r2SCAN+rVV10 run on Y2ScTe (Amm2) finished: enthalpy of formation = -0.72 eV atom⁻¹
r2SCAN run on Nd₄MgIr (F4̄3m) finished: plasma frequency = 1.72 eV, square root of the mean-square Fermi velocity = 2.05 ×10⁵ m/s, product of resistivity and mean free path = 37.1 ×10⁻¹⁶ Ω m²
r2SCAN shifted to the HSE06 gap run on Cu₃TaTeSe₃ (R3m) finished: long-wavelength index of refraction = 2.71, ion-clamped dielectric constant = 7.32, real refractive index (589 nm) = 2.99, double refraction at long wavelengths = 0.058, birefringence at a wavelength of 589 nm = 0.087, optical absorption edge at 1 μm⁻¹ (direct transitions only) = 2.81 eV
r2SCAN run on CrMn₂Fe₅ (I4/mmm) finished: absorptive part of the interband relative permittivity at 0.5 eV = 92, absorptive part of the interband relative permittivity at 0.75 eV = 49, absorptive part of the interband relative permittivity at 1 eV = 38, absorptive part of the interband relative permittivity at 1.25 eV = 33, absorptive part of the interband relative permittivity at 1.5 eV = 30, absorptive part of the interband relative permittivity at 2 eV = 21
r2SCAN run on Sr₂Ir₄SnSb₃ (P4̄m2) finished: unscreened Drude plasma frequency ħω_p = 3.47 eV, smallest eigenvalue of the unscreened plasma frequency tensor = 1.86 eV, lowest plasmon energy = 15.96 eV, localized surface plasmon resonance quality factor −ε1/ε2 at 633 nm = 0.16, solar absorptivity of the opaque material = 44 %, visible transmittance T_vis at a film thickness of 10 nm = 37 %
PBEsol0 run on LaSbAs₂O₈ (I4̄) (remark: doubtful: the cell and its end members may not have kept one structure) finished: ΔH_mix relative to LaAsO₄ (I41/a) and SbAsO₄ (I41/a) = 9.496 meV atom⁻¹
r2SCAN run on Ca₂PtCu₃Al₄ (P4̄m2) finished: unscreened Drude plasma frequency ħω_p = 5.37 eV, smallest eigenvalue of the unscreened plasma frequency tensor = 3.76 eV, lowest plasmon energy = 13.50 eV, localized surface plasmon resonance quality factor −ε1/ε2 at 633 nm = 0.99, solar absorptivity of the opaque material = 26 %, visible transmittance T_vis at a film thickness of 10 nm = 36 %
r2SCAN run on TiNb₂Mo (Immm) (remark: metallic, and in good metals electrons carry most of the heat) finished: bulk-to-shear modulus ratio = 3.43, P-wave velocity VP = 5.47 km/s, shear-wave speed cs = 2.50 km/s, mean sound velocity vm = 2.82 km/s, Debye temperature (ΘD) = 326 K, minimum lattice thermal conductivity = 0.88 W/m-K [lab value: TiNb2Mo (alloy, Im-3m): Debye temperature = 322 K (calorimetric, T^3 term of low-temperature heat capacity)]
r2SCAN with HSE06 band edges run on InAlAs₂(001)–TaSi₂ interface (remark: this method failed a lab check: a barrier's change between two contacts on one III–V crystal; this method failed a lab check: a barrier's change between two nitrides or other such compounds on Si or Ge) finished: electron barrier height = 0.41 eV, hole barrier height = 0.95 eV
r2SCAN run on HfV₂Ni₄As₄ (Pm) finished: ρλ product along the least favorable axis = 201 ×10⁻¹⁶ Ω m²
r2SCAN and r2SCAN+rVV10 run on Ag₂SiSe₃ (Cc) (remark: signs depend on the cell's orientation) finished: r11^ion = 2.46 pm/V, r21^ion = -1.33 pm/V, r62^ion = -0.62 pm/V, r23^ion = 0.83 pm/V, r42^ion = 0.55 pm/V, r31^ion = -0.48 pm/V
r2SCAN with spin–orbit coupling run on Ge₃As₂Se₆ (R3̄m), conduction-band electrons (remark: The undoped crystal's own electrons and holes change the coefficient by 10 μV/K or more up to 10¹⁹ per cm³ at 600 K and up to 10²⁰ at 900 K, and the second set's often at heavier doping and lower temperature too. Those values, of which some even have their sign reversed, hang on the gap, and on giving electrons and holes the same relaxation time. r2SCAN usually makes a gap too narrow. HSE06 gives these bands a gap of 0.54 eV) finished: Seebeck coefficient α for a doping density of 1e+18/cm³ at 900 K = 15 μV K⁻¹, Seebeck coefficient α for a doping density of 1e+19/cm³ at 900 K = -57 μV K⁻¹, Seebeck coefficient α for a doping density of 1e+20/cm³ at 900 K = -212 μV K⁻¹, Seebeck coefficient α for a doping density of 1e+21/cm³ at 900 K = -118 μV K⁻¹
r2SCAN+rVV10 run on N-terminated Ta₂N(1̄21̄1) (ε-Fe2N structure)/Pb(111) interface finished: work of separation = 1.52 J/m2, adhesion work (no more than twice the surface energy of the metal) = 0.93 J/m2, contact angle θ = 0 deg, separation between the metal and substrate slabs = 1.81 angstrom
r2SCAN run on ScAu2 (I4/mmm) finished: total magnetic moment per atom = 0.00 μB per atom
r2SCAN run on Au₃GeBi (Imma) finished: principal EFG component Vzz at the Ge site = -4.05 ×10²¹ V/m², Ge quadrupolar asymmetry parameter ηQ = 0.33, magnitude of the Ge quadrupole coupling constant = 19.2 MHz, highest ν_NQR(Ge) = 3.17 MHz, principal EFG component Vzz at the Bi site = -3.66 ×10²¹ V/m², Bi quadrupolar asymmetry parameter ηQ = 0.27
r2SCAN with hybrid band edges run on Ti₀.₈Sc₀.₂O₁.₃₈N₀.₃₅ in contact with GaN (remark: a learned potential made the glass; this method failed a lab check: barrier for electrons) finished: electron barrier height = 0.408 eV
r2SCAN+rVV10 run on delta-RbPbI₃ finished: √⟨u_a²⟩ of I at 298 K = 0.169 angstrom, root-mean-square displacement of iodine atoms along b at 298 K = 0.157 angstrom, rms thermal displacement of I atoms parallel to c at 298 K = 0.173 angstrom
r2SCAN run on Ni₂InGa (P6₃/mmc) finished: second-order elastic constant C11 = 245 GPa, second-order elastic constant C12 = 105 GPa, second-order elastic constant C13 = 91.0 GPa, second-order elastic constant C33 = 199 GPa, second-order elastic constant C44 = 72.4 GPa
BEEF-vdW run on Sr₂Pt (Pnma), compare: structure finished: BEEF-vdW formation energy = -0.692 eV atom⁻¹, BEEF-vdW ensemble standard deviation of the formation energy = 0.256 eV atom⁻¹, ensemble spread of the energy difference from the lower-energy structure in the trial report = 38 meV atom⁻¹, proportion of the ensemble in which it is energetically favoured over the lower-lying structure from its trial report = 35 %
a dielectric-dependent hybrid with spin–orbit coupling run on interface of LaAl₀.₇₅Sc₀.₂₅O₃ with Ba₀.₅Sr₀.₅Hf₀.₂₅Ti₀.₇₅O₃, (001) orientation, at the in-plane lattice constant of K₀.₅Na₀.₅NbO₃ finished: valence-band edge of the first layer above that of the second layer = -0.076 eV, theoretical band gap of the first layer = 6.035 eV, theoretical band gap of the second layer = 3.593 eV
r2SCAN+rVV10 shifted to the HSE06 gap run on CsHoHgTe₃ (Cmcm) (remark: 4f levels left out) finished: theoretical energy difference ΔE (absorption onset minus band gap) = 0.16 eV, optical absorption edge at 10 μm⁻¹ (direct transitions only) = 2.90 eV, direct absorption coefficient at 589 nm = 2.6 per μm, theoretical maximum power conversion efficiency of a 0.5 μm thick solar cell from direct absorption = 24.3 %
r2SCAN+rVV10 run on melt-quenched amorphous Sn₀.₅₃Zn₀.₂₂Si₀.₁₅In₀.₁O₁.₇₃ (remark: a learned potential made the glass; this method failed its lab check; its conductivities tend to be low) finished: thermal conductivity at 600 K from Allen-Feldman theory = 0.839 W/m-K
r2SCAN+rVV10 run on C8H9NS (P21/c) finished: shortest H–N bond length = 1.01 angstrom, shortest C–H bond length = 1.08 angstrom, shortest C–N bond length = 1.32 angstrom, minimum C–C interatomic distance = 1.39 angstrom, shortest C–S bond length = 1.67 angstrom
r2SCAN+rVV10 run on WSTe/PtSSe heterobilayer finished: interlayer binding energy per unit area = 16.32 meV Å⁻², separation between the two sheets = 3.72 angstrom, interface dipole potential step = -0.146 eV